DFT results

| Crystal | Symmetry | Case | Theory | Result | measured |
|---|---|---|---|---|---|
| Cd5OS4 | I-4m2, No. 119 | - | PBEsol | heat of formation -0.7 eV per atom | - |
| GaGd | Cmcm, No. 63 | - | r2SCAN | maximum local magnetic moment 7.25 Bohr magnetons; magnetisation μ0M 1.83 T; magnitude of the spin polarization at the Fermi level 16 %; FM stabilisation energy against the most favourable competing order 6 meV per magnetic atom | ordered moment = 6.7 μB (for Gd, 3.6 K, neutron powder diffraction) |
| BiCa3Cl3O3 | Pnma, No. 62 | T/K = 300 | r2SCAN | median mean free path of heat-carrying phonons 1.6 nm; median vg of heat-carrying phonons 1.5 km s⁻¹; median heat-carrier lifetime 1.2 ps | - |
| Ba5F2HfN4 | Amm2, No. 38 | - | r2SCAN | n-type DOS effective mass 0.64 m_e; CB effective density of states at 300 K 1.3e+19 per cm³; gap to the next-higher conduction band 0.83 eV; hole effective mass 1.4 m_e; hole density-of-states effective mass 2.2 m_e; effective density of states for holes at T = 300 K 8.3e+19 per cm³ | - |
| AlSe3Si | P-31m, No. 162 | - | r2SCAN and r2SCAN+rVV10 | ion-clamped dielectric constant 6.91; ionic part of the relative permittivity 4.03; refraction index 2.63; n_max − n_min 0.641; electronic zero-frequency reflectivity R(0) 0.202; high-frequency polarizability α∞ 18.1 Å³ per formula unit | - |
| Al4CoGd2Pb2 | I4/mmm, No. 139 | - | PBEsol | heat of formation -0.5 eV per atom | - |
| Al2As3B5P4 | R3m, No. 160 | - | PBEsol | bulk modulus K 113 GPa | - |
| Ag2CdSe3SiTe | Cm, No. 8 | F substituting for Se (FSe), site 2a: 0.85 0 0.7 | HSE06 | donor level (+1/0) above Ev 1.19 eV; donor level (+1/0) below Ec 0.02 eV | - |